Computed values

- NaCl-type ScS, at 2 GPa: DFT (PBEsol) DOS within ~0.2 eV of EF 0.491 states/eV per atom, average Fermi velocity 7.699 10⁵ m/s, intraband plasma frequency ωp (isotropic average) 6.904 eV, mean ρ0 × λ over crystal directions 8.362 10⁻¹⁶ Ω m²
- BaAgIn (P-6m2, #187): r2SCAN meta-GGA magnetic moment per atom 0.00 μB/atom
- MnO(OH) (Cm): r2SCAN+rVV10 volumetric mass density 4.01 g/cm3, energy above the convex hull of competing phases 40 meV/atom, cohesive energy (E_coh) 4.59 eV/atom [experiment: MnO(OH) (manganite (γ), P21/c): density = 4.3 g/cm³]
- CuAu-type LiBi: DFT (PBEsol) lowest optical-branch frequency at the BZ center (negative for an imaginary mode) 172.4 cm-1
- θ-TaN (P-6m2), +4.5% uniaxial strain along [0001], other dimensions held: PET-MAD-S 1.6 (machine-learned potential) strain energy 42.66 meV/atom, uniaxial tensile stress (negative in compression) 26.33 GPa
- Nb2Si2CN (P4mm, #99): DFT (PBEsol) bulk elastic modulus 240 GPa
- Pb2CoWO6 (C2/m, #12): r2SCAN+U volumetric mass density 9.78 g/cm3, energy above the convex hull of competing phases 19 meV/atom
- Li2SrGeTe4 (I-42m, #121): HSE06 hybrid DFT calculated minimum direct band gap 0.74 eV
- Li7NbO4F4 (Fmm2): HSE06 hybrid DFT magnetic moment per atom 0.00 μB/atom
- Li2Zn3O4 (Pmm2): a calculation of effective masses (r2SCAN on HSE06's structure, without spin-orbit coupling) average hole effective mass (r2SCAN) 2.12 m0, electron density-of-states effective mass 0.32 m0, lightest principal electron mass 0.31 m0, largest principal value of the conduction-band effective mass tensor 0.34 m0, energy separation to the next conduction band at the CBM 3.61 eV, hole density-of-states effective mass 3.32 m0
- BaRhH2 (P4/mmm, #123): phonons alone in r2SCAN, at 300 K electron MFP at room temperature from r²SCAN 30.8 nm
- zircon (ZrSiO4): DFT (PBEsol) Voigt–Reuss–Hill shear modulus 101.6 GPa, VRH-averaged elastic modulus E 264.3 GPa, elastic stiffness constant C11 406.2 GPa, elastic stiffness constant C12 68.05 GPa, elastic stiffness constant C13 149.7 GPa [experiment: shear modulus = 109.3 GPa (single crystal, 295 K, Voigt-Reuss-Hill average of measured adiabatic elastic constants), Young's modulus = 210 GPa (zircon, ceramic, sintered, 5-15% porosity), C11 = 423 GPa (zircon), C12 = 69.2 GPa (zircon), C13 = 154 GPa (zircon)]